First-principles data

1. CuMg2O3 (space group C2/m), (201) surface, ending in O over CuMg2O, from the bulk band edges: hybrid DFT (HSE06) surface ionisation energy 5.75 eV
2. CaGaI3 (space group Pnma), neutral v_Ga defect, Ga-rich: DFT (r2SCAN) E_f 0.72 eV
3. Mo3Pt2 (space group P63/mmc): rMS-RPBEl (remark: doubtful: it includes the strain energy of another functional's geometry) heat of formation 0.54 eV per atom
4. Sc6AsS5 (space group C2/m): DFT (r2SCAN) ε2^inter(0.5 eV) 13, ε2^inter(0.75 eV) 3.9, ε2^inter(1 eV) 2.2, ε2^inter(1.25 eV) 1.7, ε2^inter(1.5 eV) 1.6, ε2^inter(2 eV) 1.9
5. Ca10V3O12(PO4)3F2 (space group P-6): DFT (r2SCAN) E_hull 4 meV atom⁻¹, atomization energy per atom 5.96 eV per atom, crystal density 3.25 g cm⁻³
6. UIr2Si2 (space group I4/mmm): DFT (r2SCAN) occupation n_6d per U atom 2.8, U 6d-band center vs. EF (occupied states) -3.71 eV, occupation n_5f per U atom 2.9, U 5f-band center vs. EF (occupied states) -0.98 eV, occupation n_5d per Ir atom 8.0, Ir 5d-band center vs. EF (occupied states) -4.03 eV
7. monoclinic hafnium oxide (space group P21/c), (Ti_Hf–v_Hf) defect complex: hybrid DFT (HSE06) (remark: the host may rearrange around Ti_Hf–v_Hf(-2); Ti_Hf–v_Hf can rearrange into a lower defect) net spin magnetic moment ms at defect charge -2 0 μ_B
8. Sr2Cu6Ge2P3 (space group I4/mmm): DFT (r2SCAN) ρλ along the worst axis 44.8 ×10⁻¹⁶ Ω m²
9. MnSbTe3 (space group Pnma): r2SCAN+rVV10 theoretical SOC-corrected band gap 0.00 eV
10. C8H11ClCoN3O5P (space group C2/m): r2SCAN+rVV10 occupation n_2p per O atom 5.0, DOS-weighted average of E − E_VBM over occupied O 2p states -4.82 eV, occupation n_2p per N atom 3.0, DOS-weighted average of E − E_VBM over occupied N 2p states -6.01 eV, occupation n_1s per H atom 0.5, DOS-weighted average of E − E_VBM over occupied H 1s states -7.73 eV
11. Hf3ZrRh2 (space group P4/mmm): DFT (r2SCAN) average QTAIM charge of Hf 0.97 e, average QTAIM charge of Zr 0.44 e, average QTAIM charge of Rh -1.67 e
12. TiTaO4 (space group P21/c): r2SCAN+U rigidity modulus 106 GPa, Young's modulus E 275 GPa, Poisson's ratio 0.30, crystal density 7.09 g cm⁻³, bulk modulus B 225 GPa, universal anisotropic index 1.3
13. CsAu2Cd2 (space group I4/mmm): r2SCAN+rVV10 net magnetic moment μ 0.00 Bohr magnetons per atom
14. gallium nitride (GaN), (Li_Ga–P_N) defect complex: DFT (r2SCAN) (remark: Li_Ga–P_N can rearrange into a lower defect) (−2/−1) charge transition level above the VBM 1.51 eV
15. Sc4Sb2Se9 (space group Cm): PET-OMAD-S+D3(BJ) (machine-learned potential) mean atomic volume 22.9 A^3/atom
16. NaCuO (space group I4/mmm): DFT (r2SCAN) E_hull 0.0 meV atom⁻¹, atomization energy per atom 3.71 eV per atom, crystal density 3.82 g cm⁻³
17. TiRuSi (space group Pnma), holes: r2SCAN + SOC (remark: The undoped crystal's own electrons and holes change the coefficient by 10 μV/K or more up to 10²¹ per cm³ at 300 K, up to 10²¹ at 600 K and up to 10²¹ at 900 K, and the second set's often at heavier doping and lower temperature too. Those values, of which some even have their sign reversed, hang on the overlap, and on giving electrons and holes the same relaxation time. HSE06 gives these bands no gap) maximum S²σ/τ at 300 K 0.27 ×10¹⁰ W/(m K² s), maximum S²σ/τ at 600 K 1.0 ×10¹⁰ W/(m K² s), maximum S²σ/τ at 900 K 0.69 ×10¹⁰ W/(m K² s)
18. zinc gallate (ZnGa2O4) (space group Imma), n-type carriers: r2SCAN + SOC Seebeck coefficient (1e+18 cm⁻³ doping, 300 K) -318 μV/K, Seebeck coefficient (1e+19 cm⁻³ doping, 300 K) -140 μV/K, Seebeck coefficient (1e+20 cm⁻³ doping, 300 K) -37 μV/K
19. KHf2(AsO4)3 (space group R-3c): hybrid DFT (HSE06) theoretical band gap 6.28 eV
20. Rb3Ag2O4 (space group Cmcm): DFT (r2SCAN) occupation n_4p per Rb atom 5.9, DOS-weighted average of E − E_VBM over occupied Rb 4p states -10.94 eV, occupation n_4d per Ag atom 9.3, DOS-weighted average of E − E_VBM over occupied Ag 4d states -4.56 eV, occupation n_2p per O atom 5.1, DOS-weighted average of E − E_VBM over occupied O 2p states -2.57 eV
21. Ta2O3F3 (space group I213): DFT (r2SCAN) highest magnetic moment on any atom 0.20 μ_B, magnetization 0.09 T, absolute spin polarisation at the Fermi level 55 %, energetic preference for ferromagnetism over the lowest-lying alternative ordering 9 meV per magnetic atom
22. CePtIn (space group P-62m): DFT (r2SCAN) average Bader volume per Ce atom 20.8 Å3, average Bader volume per Pt atom 27.1 Å3, average Bader volume per In atom 21.6 Å3
23. In2Se2S (space group I41md), H_i defect, at the defect's most favorable μ limit: r2SCAN+rVV10 with HSE06 band edges energy of formation for net charge +1 with the electron chemical potential at the VBM -0.13 eV, energy of formation for net charge -1 with the electron chemical potential at the VBM 3.39 eV
24. CsGdCdSe3 (space group Cmcm): DFT (PBEsol) mean atomic volume 31.0 A^3/atom [experiment: volume 31.48 Å³/atom (153 K, diffraction)]
25. ScMnCo2C (space group P4/mmm): DFT (r2SCAN) fractional change in magnetic moment per fractional change in volume 2.37, bulk modulus B 131 GPa
26. RhBi3 (space group Cmcm): r2SCAN+rVV10 mean atomic volume 25.9 A^3/atom
27. ScTa5Ru6 (space group Cmmm): DFT (r2SCAN) total spin moment (SOC included) 1.51 μB per formula unit
28. SrYCuTeSe2 (space group Cmcm): r2SCAN+rVV10 DOS-weighted average of E − E_VBM over occupied Te 5p states -2.81 eV, occupation n_4p per Se atom 5.0, DOS-weighted average of E − E_VBM over occupied Se 4p states -2.92 eV
29. orthorhombic palladium disulfide, n-type carriers: r2SCAN + SOC (remark: The undoped crystal's own electrons and holes change the coefficient by 10 μV/K or more up to 10¹⁹ per cm³ at 300 K, up to 10²⁰ at 600 K and up to 10²⁰ at 900 K, and the second set's often at heavier doping and lower temperature too. Those values hang on the gap, and on giving electrons and holes the same relaxation time. r2SCAN usually makes a gap too narrow. HSE06 gives these bands a gap of 0.86 eV) maximum S²σ/τ at 300 K 16 ×10¹⁰ W/(m K² s), maximum S²σ/τ at 600 K 43 ×10¹⁰ W/(m K² s), maximum S²σ/τ at 900 K 59 ×10¹⁰ W/(m K² s)
30. Ba2ZrTaS6 (space group P21/c): r2SCAN + SOC (remark: The undoped crystal's own electrons and holes change the coefficient by 10 μV/K or more up to 10²¹ per cm³ at 300 K, up to 10²¹ at 600 K and up to 10²¹ at 900 K, and the second set's often at heavier doping and lower temperature too. Those values, of which some even have their sign reversed, hang on the overlap, and on giving electrons and holes the same relaxation time. r2SCAN can close a real gap. HSE06 gives these bands no gap) undoped Seebeck coefficient at 300 K -10 μV/K, undoped Seebeck coefficient at 600 K -20 μV/K, undoped Seebeck coefficient at 900 K -29 μV/K
31. PdF2 (space group Pbca): DFT (r2SCAN) density-of-states mass md* for holes 4.1 m0, effective density of states for holes at T = 300 K 2.1e+20 cm⁻³, E(VB) − E(VB−1) 0.00 eV
32. amorphous Zr0.7Er0.3O1.85 on 4H-SiC: r2SCAN with hybrid band edges (remark: a learned potential made the glass; this method failed a lab check: barrier for electrons; 4f levels left out) electron barrier height 0.434 eV